MgZr(PO4)2·4H2O (P-1) was studied in r2SCAN+rVV10, where its ρ_calc equals 2.73 g/cm^3, its formation energy ΔE_cp relative to the most competing phases equals -10 meV/atom and its cohesive energy per atom equals 4.87 eV atom⁻¹.
Experiment gives unstrained SiC (3C, F-43m) a smallest direct gap of 5.8 eV (X5v-X1c critical point transition, assigned with band calculation, reflectivity). Within GW (G0W0@PBE), SiC (P3m1) (-1.5% biaxial strain in the (0001) plane) is found to have a computed smallest valence-to-conduction band gap at the same k-point of 2.928 eV.
Ge substituting for Ga in zinc-blende GaBi (F-43m) (1 in 16) was studied in GGA-PBEsol, where its unit-cell parameter a equals 6.344 Å, its ⟨d⟩ from the doped site to its 4 NNs equals 2.783 Å and its atomic volume change ΔΩ/Ω_0 equals 0.529 %.
As measured, BiSBr (Pnma) has a smallest direct gap of 1.97 eV (nanostructure, diffuse reflectance). BiSBr (Pmmn) was studied in rev-vdW-DF2, where its computed smallest valence-to-conduction band gap at the same k-point equals 1.458 eV.
Within SevenNet-0 (machine-learned potential), Na2Zn (I4/mcm) (remark: without LO-TO splitting) is found to have a highest Γ-point phonon frequency of 172 cm-1.
MnO3Zn (R3c) was studied in GGA-PBE, where its ρ_calc equals 5.76 g/cm^3, its formation energy ΔE_cp relative to the most competing phases equals 87 meV/atom and its cohesive energy per atom equals 4.38 eV atom⁻¹.
Within r²SCAN, Li10Zr6S17 (C2/m) (remark: without LO-TO splitting) is found to have a highest Γ-point phonon frequency of 424 cm-1.
Within GLLB-SC, CGe (R-3m) ((0001) plane strained biaxially by +2.4%) is found to have a computed band gap of 1.20 eV.
Within PBEsol+DMFT at 600 K with a fixed double counting, Co12Ni5Y2 (C2/m) (double counting: fixed, kelvin: 600) is found to have a minimum of the magnetic-ion character at the VBM and at the CBM (DMFT, 0 if gapless or if the gap is set by a wide band) of 0.0 %.
CoHO2 (Pnnm) (nonmagnetic calculation) was studied in r2SCAN+U, where its formation energy per atom equals -1.17 eV atom⁻¹.
Within GGA-PBEsol, InNb3 (Fm-3m) is found to have an incompressibility of 168 GPa.
NiMnTiO4 (Imma) was studied in GGA-PBEsol, where its max. atomic moment equals 3.55 μB, its saturation magnetization equals 0.48 T and its min(E_non-FM) − E_FM equals -148 meV per magnetic atom.
Within r²SCAN, Mg2Pd (I4/mmm) is found to have a formation energy per atom of -0.51 eV atom⁻¹.
RbHI2 (C2/m) was studied in r2SCAN+rVV10, where its formation energy per atom equals -0.83 eV atom⁻¹.
Within PET-OMat-S (machine-learned potential), Hg4SSe2Te (Cm) is found to have a formation energy per atom of -0.11 eV atom⁻¹.
Within PBEsol with the coupling to phonons, SrIrP (P213) is found to have a γ of 1.95 mJ/(mol K²).
Ag2CuSn (I-4m2) was studied in r²SCAN, where its formation energy per atom equals 0.11 eV atom⁻¹.
Within r2SCAN+U, Al3Gd2O12WY (P1) (remark: the magnetic order is undecided) is found to have a net magnetization of 0.74 μ_B/atom.
ClF3Sr2 (Pn-3m) was studied in GGA-PBEsol, where its relative permittivity ε_r (electronic contribution, averaged over directions) equals 2.491, its long-wavelength refractive index n_∞ averaged over polarisation directions equals 1.578 and its birefringence (n_e − n_o) equals 0.000.
AgPbTeF (P4/nmm) was studied in HSE06, where its computed band gap equals 1.48 eV.
In the lab, unstrained BN (zincblende, F-43m) shows a thermal conductivity of 7.6 W/(cm K) (298 K). Within GGA-PBEsol, cubic BN (under uniaxial strain of -2.4% in the [110] direction) is found to have a minimum optical phonon frequency ω_min at the Γ point (imaginary modes negative) of 1048 cm-1, an isotropic average of the lattice thermal conductivity tensor at 300 K of 949.3 W/m·K and a κ_l,avg (300 K, no isotope scattering) of 1966 W/m·K.
Within GGA-PBEsol, the (110) surface of TiNbC2 (P4/mmm) (4.4 Å film) is found to have a surface energy σ of 1.95 J/m².
In the lab, AuZn (Pm-3m) shows a C11 of 147.4 GPa (single crystal, experiment), a C12 of 133.9 GPa (single crystal, experiment) and a C44 of 66.6 GPa (single crystal, 0 K, resonant ultrasound spectroscopy). Within SevenNet-0 (machine-learned potential), B2 AuZn is found to have a second-order elastic constant C11 of 106.5 GPa, a second-order elastic constant C12 of 112.1 GPa and a second-order elastic constant C44 of 5.67 GPa.
Within r²SCAN, WCo2Al (P4/mmm) (remark: without LO-TO splitting) is found to have a highest Γ-point phonon frequency of 369 cm-1.